{"formula": "barium scandium oxide (Ba2Sc2O5)", "sg": "No. 55", "case": "at 8 GPa", "xc": "HSE06 hybrid DFT", "lattice parameter a [Å]": 5.823, "unit-cell parameter b [Å]": 11.51, "c-axis length [Å]": 3.927, "theoretical density [g/cm^3]": 5.607, "avg. NN distance r_NN [Å]": 2.137, "longest Ba bond length in the first coordination shell [Å]": 2.897}
{"formula": "Ti4FeAu3 intermetallic", "sg": "No. 123", "case": "(110) in-plane biaxial strain of +1.5%", "xc": "r2SCAN meta-GGA", "lattice parameter a [Å]": 2.903, "c-axis length [Å]": 15.13, "theoretical density [g/cm^3]": 10.92, "avg. NN distance r_NN [Å]": 2.724, "minimum first-shell distance around Fe [Å]": 2.519, "longest Fe bond length in the first coordination shell [Å]": 2.575}
{"formula": "In2Si2O7", "sg": "Fd-3m", "case": "W substituting for In, 1 in 8", "xc": "r2SCAN meta-GGA", "lattice parameter a [Å]": 9.419, "mean dopant–neighbour distance over the 2 closest atoms [Å]": 2.050, "volumetric strain based on volume per atom [%]": -0.409}
{"formula": "malayaite (CaO5SiSn)", "xc": "r2SCAN+D4", "lattice parameter a [Å]": 6.669, "unit-cell parameter b [Å]": 8.888, "c-axis length [Å]": 7.147, "interaxial angle β [°]": 113.38, "experiment": "a = 6.668 Å (X-ray diffraction, on the paper's own axes)"}